Computed values

We ran B3LYP on beta-uranium(VI) oxide and found that its ΔH<sub>f</sub> is -3.42 eV/atom. In experiments on it, the formation enthalpy is -1220 kJ/mol (β).
We ran WC on Hg2Zn2Se3Te (space group C2) (remark: doubtful: it includes the strain energy of another functional's geometry) and found that its ΔH<sub>f</sub> is -0.39 eV/atom.
We ran HSE06 on Sc<sub>2</sub>PdAg (space group Fm-3m, #225) and found that its ΔH<sub>f</sub> is -0.66 eV/atom.
When Mn<sub>3</sub>Co<sub>2</sub>As<sub>5</sub> (space group P6<sub>3</sub>/mmc, #194) is calculated with r²SCAN, the ΔH<sub>f</sub> is -0.36 eV/atom.
We ran r2SCAN+rVV10 on IrZn2 (space group Cmcm) and found that its ΔH<sub>f</sub> is -0.28 eV/atom.
We ran GGA-PBEsol on HfTi<sub>3</sub> (space group P6<sub>3</sub>/mmc, #194) and found that its ΔH<sub>f</sub> is 0.03 eV/atom.
When cyanogen chloride (CNCl) (space group Pmmn, #59) is calculated with r2SCAN+rVV10, the ΔH<sub>f</sub> is 0.31 eV/atom.
We ran r²SCAN on Nb<sub>5</sub>Se<sub>8</sub> (space group P6<sub>3</sub>/mmc, #194) and found that its ΔH<sub>f</sub> is -1.04 eV/atom.
We ran WC on Ga<sub>4</sub>SbAsBi<sub>2</sub> (space group I-4, #82) and found that its ΔH<sub>f</sub> is -0.07 eV/atom.
We ran r²SCAN on LaZrGe (space group I4/mmm, #139) and found that its ΔH<sub>f</sub> is -0.75 eV/atom.
We ran r²SCAN on W<sub>2</sub>P (space group I4/mcm, #140) and found that its ΔH<sub>f</sub> is -0.02 eV/atom.
We ran r²SCAN on ZnTi<sub>5</sub>N<sub>6</sub> (space group C2/m, #12) and found that its ΔH<sub>f</sub> is -1.61 eV/atom.
We ran r²SCAN on HfNb2Ga2 (space group P4/mbm) and found that its ΔH<sub>f</sub> is -0.48 eV/atom.
We ran r²SCAN on MnPd3O8 (space group R-3m) and found that its ΔH<sub>f</sub> is -0.79 eV/atom.
When NiRhAl<sub>2</sub> (space group Imm2, #44) is calculated with r2SCAN+rVV10 (remark: doubtful: it includes the strain energy of another functional's geometry), the ΔH<sub>f</sub> is -0.65 eV/atom.
When MnNi<sub>2</sub>ZnN (space group P4/mmm, #123) is calculated with r²SCAN, the ΔH<sub>f</sub> is -0.26 eV/atom.
We ran PET-OMAD-S (machine-learned potential) on Rh<sub>10</sub>SnGe<sub>5</sub> (space group Pm, #6) and found that its ΔH<sub>f</sub> is -0.51 eV/atom.
We ran PET-OMat-S (machine-learned potential) on HfZrCu (space group P4/mmm, #123) and found that its ΔH<sub>f</sub> is -0.15 eV/atom.
When TaPd<sub>2</sub>Se<sub>4</sub> (space group Fd-3m, #227) is calculated with r2SCAN+rVV10, the ΔH<sub>f</sub> is -0.37 eV/atom.
When magnesium metasilicate (MgSiO<sub>3</sub>) (space group Ibam, #72) is calculated with SevenNet-0 (machine-learned potential), the ΔH<sub>f</sub> is -2.81 eV/atom. As measured, MgSiO3 (Pbca) has a formation enthalpy of -1546 kJ/mol, or -3.204 eV/atom (298.15 K, critical evaluation of calorimetric and phase-equilibrium data).
When YFe<sub>3</sub> (space group R-3m, #166) is calculated with GGA-PBE, the ΔH<sub>f</sub> is -0.07 eV/atom.
When MgPtSc2O6 (space group R-3) is calculated with r²SCAN, the ΔH<sub>f</sub> is -2.64 eV/atom.
When Fe<sub>2</sub>Mn<sub>2</sub>Pd<sub>3</sub> (space group R3m, #160) is calculated with HSE06 (remark: not the ground state; doubtful: it includes the strain energy of another functional's geometry), the ΔH<sub>f</sub> is -0.16 eV/atom.
We ran r2SCAN+rVV10 on BiAtBr<sub>4</sub> (space group C2/c, #15) and found that its ΔH<sub>f</sub> is -0.54 eV/atom.
We ran r²SCAN on LiPu<sub>2</sub>Nb<sub>3</sub>N<sub>6</sub> (space group C2/m, #12) and found that its ΔH<sub>f</sub> is -1.36 eV/atom.
When Pt<sub>6</sub>Si<sub>5</sub> (space group P2<sub>1</sub>/m, #11) is calculated with r²SCAN, the ΔH<sub>f</sub> is -0.71 eV/atom.
When SrCaNb<sub>2</sub>O<sub>6</sub> (space group P4/mmm, #123) (1/1 superlattice) is calculated with MACE-MPA-0 (machine-learned potential), the ΔH<sub>f</sub> is -2.86 eV/atom.
When KCdP (space group P4/nmm) is calculated with r²SCAN, the ΔH<sub>f</sub> is -0.47 eV/atom.
We ran HSEsol on RbCd<sub>17</sub>Zn<sub>17</sub>InSe<sub>36</sub> (space group P1, #1) and found that its ΔH<sub>f</sub> is -0.77 eV/atom.
When LiIn<sub>3</sub>Se<sub>4</sub> (space group Pm-3m, #221) is calculated with r²SCAN, the ΔH<sub>f</sub> is -0.77 eV/atom.
We ran rev-vdW-DF2 on TaTe<sub>5</sub> (space group Cmcm, #63) and found that its ΔH<sub>f</sub> is -0.14 eV/atom.
When Ho2Re3Si5 (space group P4/mnc) is calculated with r²SCAN, the ΔH<sub>f</sub> is -0.64 eV/atom.